DFT results

Task: estimate the DFT-LDA result for Ag2SiSe3 (Cc) (cell parameters taken from Ag2SiS3).
Answer: calculated band gap Eg 1.11 eV

Q: What does HSE06 hybrid DFT give for hexagonal Gd2O2S (P-3m1)?
A: The calculated band gap Eg is 4.09 eV.
Experimentally, it has an optical gap of 4.6 eV (roughly, at an unstated temperature).

Q: What does HSE06 hybrid DFT give for AgRhGeS4 (Imma)?
A: The calculated band gap Eg is 1.56 eV.

Q: What does r2SCAN meta-GGA give for Ca4Ir6O19 (I23)?
A: The calculated band gap Eg is 0.00 eV.

Q: What does HSE06 hybrid DFT give for V2MnIr9 (P4/mmm) (remark: not the ground state)?
A: The calculated band gap Eg is 0.00 eV.

Task: estimate the DD-RSH-CAM with spin-orbit coupling result for CdZn4Te4Se (Imm2).
Answer: calculated band gap Eg 2.23 eV

Q: What does HSE06 hybrid DFT give for Al17O21N3 (Cm)?
A: The calculated band gap Eg is 5.80 eV.

Task: estimate the HSE06 hybrid DFT result for TaNb2Te4Se2 (P3m1).
Answer: calculated band gap Eg 0.00 eV

Task: estimate the HSE06 hybrid DFT result for BiMg4Se2I (I-4).
Answer: calculated band gap Eg 1.94 eV

Q: What does r2SCAN meta-GGA give for Rb2AgEuF6 (P-1)?
A: The calculated band gap Eg is 0.26 eV.

Q: What does HSE06 hybrid DFT give for In2Ga4PAs5 (Pmm2) (-3.6% uniaxial strain along [001], other dimensions held)?
A: The calculated band gap Eg is 1.24 eV.

Q: What does HSE06 hybrid DFT give for RbPaSe2 (R-3m)?
A: The calculated band gap Eg is 0.00 eV.